Computed values

Q: What does DFT (r2SCAN) give for Bi substituting for Sn (4-fold site) in La2Rh4GaSn3 (C222) (1 in 9)?
A: The energy of substitution is 0.52 eV.

Q: What does DFT (r2SCAN) give for alpha-MgSO4?
A: The averaged Mg self-IFC is 148 N/m, the averaged S self-IFC is 1296 N/m and the averaged O self-IFC is 389 N/m.

Q: What does DFT (r2SCAN) give for a (11-20) slab of ScCrO3 (R3c, no. 161)?
A: The surface energy γ is 1.82 J/m².

Q: What does r2SCAN+U give for AcCr4Am3O12 (Pm, no. 6)?
A: The hull distance is 13 meV per atom, the D_calc is 9.64 g/cc and the formation energy with SOC is -2.977 eV per atom.

Q: What does r2SCAN+U+rVV10 give for RbHg2MnBr8 (P-1, no. 2)?
A: The mean atomic volume is 30.5 Å3/atom.

Task: estimate the Boltzmann equation in r2SCAN+rVV10 result for CuSbTe2 (Pnma, no. 62) (temperature: 300).
Answer: mean relative spectral width of the phonon modes at 300 K from Boltzmann transport theory at the r²SCAN level 2.78 % and Wigner coherence term as a fraction of the total lattice thermal conductivity at 300 K (r2SCAN, Boltzmann transport) 7.32 %

Q: What does DFT (r2SCAN) give for La2B3Cl (P-6m2, no. 187)?
A: The n(Cl 3p) per atom summed over filled states is 5.3 and the normalized first moment of the occupied Cl 3p projected density of states about E_F is -6.98 eV.

Task: estimate the DFT-PBEsol result for HfZrNi4Al2 (P-6m2, no. 187).
Answer: ΔH_f -0.65 eV per atom

Task: estimate the DD-r2SCANH with spin-orbit coupling result for Ca6PbO8 (Fm-3m, no. 225).
Answer: computed VBM–CBM gap 4.66 eV

Task: estimate the r2SCAN with HSE06 band edges result for Li on Mg's site in Bi2Mg4O9 (P-3c1) (site 4d at 1/3 2/3 0.31).
Answer: acceptor ionization energy (0/-) 1.09 eV and trap depth E_c − E_t (0/-) 1.76 eV

Q: What does r2SCAN+U+rVV10 give for double perovskite Cs2NaFeCl6 (Fm-3m)?
A: The c_V(298 K) is 0.427 J/g·K.

Q: What does DFT (r2SCAN) give for Mo2Ru5SiB2 (P4/mbm, no. 127)?
A: The ΔH_f is -0.42 eV per atom.

Q: What does r2SCAN+rVV10 give for Sr3Rh (Cmcm, no. 63)?
A: The nearest-neighbour Sr–Rh distance is 2.99 angstrom.

Task: estimate the DFT (r2SCAN) result for ScGaF6 (Fm-3m).
Answer: ΔH_f -3.58 eV per atom

Task: estimate the DFT (r2SCAN) result for a neutral Sc vacancy in LaSc2NO2 (P-3m1) (24-atom cell).
Answer: D(E) averaged from about 0.4 eV below to about 0.4 eV above E_F 0.197 states/eV per atom

Task: estimate the r2SCAN+rVV10 shifted to the HSE06 gap result for CsRbK2OBr2 (I4mm, no. 107).
Answer: computed absorption onset energy minus bandgap 0.26 eV, direct absorption edge (α = 10 μm⁻¹) 4.76 eV, absorption coefficient at 589 nm from direct transitions 0.00 per μm and ideal solar cell efficiency for a 0.5 μm thick absorber with direct absorption only 10.1 %

Task: estimate the hybrid DFT (HSE06) result for a neutral Sn interstitial in Pb4Cd3SnSe8 (Pm) (32-atom cell) (remark: doubtful: a label or description may not fit the structure that was computed).
Answer: computed HOMO-LUMO gap 0.000 eV

Q: What does DFT (r2SCAN) give for Rb2Pa(IO3)6 (R-3)?
A: The Pa-projected spin moment magnitude from a calculation with spin-orbit coupling is 0.73 μB and the total spin mag. moment incl. SO coupling is 0.92 μB per formula unit.

Q: What does r2SCAN+rVV10 give for CoSb2Se4 (C2/m, no. 12)?
A: The electron effective mass m* is 16.00 m₀.

Task: estimate the DFT (r2SCAN) result for Pt2GeSi (P21/m).
Answer: shear elastic modulus 67.9 GPa, E 180 GPa, ν 0.32, D_calc 12.9 g/cc, modulus of hydrostatic compression 169 GPa and A_U 0.28

Q: What does DFT (r2SCAN) give for a dilute O solute on C's site in V2AlC MAX phase (P63/mmc) (remark: with a chemical potential of -1.49 eV for the replaced atom)?
A: The dissolution energy from the elemental solute is -3.54 eV.

Task: estimate the DFT (r2SCAN) result for CoNi2 (Cmcm).
Answer: absorptive part of the interband relative permittivity at 3 eV 13 and absorptive part of the interband relative permittivity at 5 eV 3.9

Q: What does DFT (r2SCAN) give for Cr3MnPt12 (P4/mmm, no. 123)?
A: The Cr-projected spin moment magnitude from a calculation with spin-orbit coupling is 3.13 μB and the Mn-projected spin moment magnitude from a calculation with spin-orbit coupling is 4.10 μB.

Task: estimate the rev-vdW-DF2 result for InBiTe2 (R-3m, no. 166).
Answer: Voigt–Reuss–Hill shear modulus 20.78 GPa, Hill Young's modulus E_H 51.04 GPa, single-crystal elastic constant C11 63.16 GPa, single-crystal elastic constant C12 14.18 GPa, single-crystal elastic constant C13 22.60 GPa and single-crystal elastic constant C33 39.87 GPa

Task: estimate the r2SCAN+U+rVV10 shifted to the HSE06 gap result for CuFeIBr3 (P1, no. 1).
Answer: zero-frequency electronic refractive index 2.30, high-frequency dielectric constant 5.30, optical constant n at 589 nm 3.58, double refraction at long wavelengths 0.167, Δn(589 nm) 0.684 and direct absorption edge (α = 1 μm⁻¹) 2.00 eV

Q: What does DFT (r2SCAN) give for Sc2PdSi3 (P6/mmm, no. 191)?
A: The worst-axis ρ_0λ is 20.5 ×10⁻¹⁶ Ω m².

Q: What does DFT (r2SCAN) give for Sr3FeN3 (Cmcm, no. 63)?
A: The principal EFG component V_zz at the Fe site is -9.21 ×10²¹ V/m² and the quadrupole asymmetry parameter for iron is 0.26.

Q: What does r2SCAN+rVV10 give for amorphous Ga17Se55Te28 (remark: a learned potential made the glass)?
A: The harmonic c_V at 100 K is 0.203 J/g·K, the harmonic c_V at 150 K is 0.235 J/g·K, the harmonic c_V at 200 K is 0.250 J/g·K, the harmonic c_V at 250 K is 0.258 J/g·K, the harmonic c_V at 300 K is 0.263 J/g·K and the harmonic c_V at 400 K is 0.268 J/g·K.

Task: estimate the DFT (r2SCAN) result for NiSi3P4 (I-42m) (at 300 K).
Answer: lattice thermal conductivity along the a axis 49 W/m-K, κ_L,b 49 W/m-K and κ_lat (c axis) 42 W/m-K
Measurements on it find a thermal conductivity of 10 W/(m K) (polycrystal, 300 K, PPMS thermal transport option).

Task: estimate the r2SCAN+rVV10 result for Tl3BiS3 (P21/m).
Answer: hull distance 7 meV per atom, atomisation energy per atom 3.16 eV per atom, D_calc 7.58 g/cc and formation energy with SOC -0.368 eV per atom

Task: estimate the r2SCAN+rVV10 with HSE06 band edges result for P63/mmc NiAs(10-10) on Fm-3m NaCl(100) (remark: this method failed a lab check: a barrier's change between two metals on one substrate).
Answer: Φ_Bn 3.89 eV and Φ_Bp 2.80 eV

Q: What does r2SCAN+rVV10 with HSE06 band edges give for fluorine replacing tellurium in BiSbTe3 (P2/m, no. 10) (Wyckoff site 1e at 0.5, 0.5, 0, growth conditions giving the lowest defect formation energy)?
A: The formation energy at the VBM for charge state +1 is 0.93 eV and the formation energy at the VBM for charge state -1 is 1.81 eV.